DFT results

hybrid DFT (HSE06) predicts that Sn4S2TeSe (space group Pm) (at 3 GPa) has a calculated band gap of 0.47 eV.
hybrid DFT (HSE06) predicts that potassium rhenium hydride (K2ReH9) (space group P-62m) has a calculated band gap of 6.45 eV.
As measured, SiC (P63mc) has a band gap of 3.33 eV (2H, indirect). PBE0 gives wurtzite SiC a calculated band gap of 3.92 eV.
DFT (PBEsol) gives KI5O13 (space group C2) a calculated band gap of 2.83 eV.
hybrid DFT (HSE06) predicts that AgBaTeF (space group P4/nmm) has a calculated band gap of 2.52 eV.
When SnO2 (P42/mnm) is measured, the band gap is 3.47 eV (298 K). DFT (PBE) predicts that tetragonal rutile SnO2 has a calculated band gap of 0.79 eV.
DFT (PBEsol) predicts that B2 ScAl (space group Pm-3m) (-2.4% biaxial strain in the (001) plane) has a calculated band gap of 0.00 eV.
hybrid DFT (HSE06) gives LiHS (space group Fdd2) a calculated band gap of 4.97 eV.
r2SCAN+rVV10 gives kosmochlor (NaCrSi2O6) a calculated band gap of 2.95 eV.
DFT (r2SCAN) gives LiTiBO4 (space group I-4) a calculated band gap of 4.33 eV.
DFT (LDA) gives LiC (space group Immm) a calculated band gap of 3.06 eV.
DFT (r2SCAN) predicts that thallium aluminum fluoride (TlAlF4) (space group P2/c) has a calculated band gap of 4.89 eV.
hybrid DFT (HSE06) gives Ga2CS (space group R3m) a calculated band gap of 1.68 eV.
As measured, In2S3 (beta, tetragonal, I41/amd) has a band gap of 2.0 eV (single crystal, optical absorption). DFT (LDA) predicts that In2S3 (space group R-3c) has a calculated band gap of 0.51 eV.
DFT (r2SCAN) predicts that tungsten manganese boride (WMnB2) (space group I4_1md) has a calculated band gap of 0.00 eV.
DFT (r2SCAN) gives Ga2AlP3 (space group P3m1) a calculated band gap of 1.92 eV.
revPBE gives scandium silver nitride (Sc3AgN) (space group Pm-3m) a calculated band gap of 0.00 eV.
PBE+rVV10L gives LiAsO2 (space group P3m1) (fixed LiSbO2 cell) a calculated band gap of 1.97 eV.
hybrid DFT (HSE06) gives CaPa2N4 (space group Pnma) a calculated band gap of 2.78 eV.
DD-r2SCANH with spin-orbit coupling predicts that magnesium gold protactinium oxide (Mg2Au3PaO6) (space group C2/m) has a calculated band gap of 2.97 eV.
In the lab, TeO2 (P41212) shows an optical gap of 3.5 eV. DD-r2SCANH with spin-orbit coupling gives TeO2 (space group P2_12_12_1) a calculated band gap of 4.66 eV.
When CdSe (F-43m) is measured, the band gap is 1.7 eV (zincblende, 300 K). HSE06@PBE gives sphalerite-type CdSe a calculated band gap of 1.37 eV.
In the lab, AgGaGeS4 (Fdd2) shows a band gap of 2.8 eV. DD-r2SCANH with spin-orbit coupling gives AgGaGeS4 (space group I-4) a calculated band gap of 3.50 eV.
DFT (r2SCAN) gives Ba2O(O2) (space group P-6m2) a calculated band gap of 1.80 eV.
Experiment gives unstrained La2O3 (P-3m1) a band gap of 6.0 eV (approximate). DFT (PBEsol) predicts that A-type La2O3 (uniaxial strain ε = -0.5% along [11-20]) has a calculated band gap of 3.77 eV.
Experiment gives unstrained CdS (sphalerite, F-43m) a band gap of 2.42 eV (298 K). HSE06@PBE predicts that zinc-blende CdS (under biaxial strain of +1.5% in the (001) plane) has a calculated band gap of 1.93 eV.
hybrid DFT (HSE06) predicts that TaOCl3 (space group P4_2/mnm) has a calculated band gap of 4.25 eV.
When unstrained BAs (cubic (zinc blende), F-43m) is measured, the band gap is 1.82 eV (single crystal, 300 K, UV-visible absorption). GW (G₀W₀@PBE) predicts that cubic BAs (space group F-43m) (+1.2% uniaxial strain along [111]) has a calculated band gap of 1.74 eV.
Measurements on unstrained LiO (P63/mmc) find an optical gap of 3.0 eV (powder, 295 K, UV/Vis diffuse reflectance). GLLB-SC gives hexagonal LiO (space group P63/mmc) (-0.8% uniaxial strain along [11-20]) a calculated band gap of 4.19 eV.
Experiment gives Ca2Nb2O7 (phase not stated) a band gap of 4.3 eV (powder). evGW0 predicts that calcium niobium oxide (Ca2Nb2O7) (space group P2_1) has a calculated band gap of 5.37 eV.
hybrid DFT (HSE06) predicts that potassium gold sulfide (KAuS) (space group Cmcm) has a calculated band gap of 2.99 eV.
As measured, unstrained BeTe (F-43m) has a band gap of 2.8 eV. GW (G₀W₀@PBE) predicts that B3 BeTe (uniaxial strain ε = +1% along [111]) has a calculated band gap of 2.72 eV.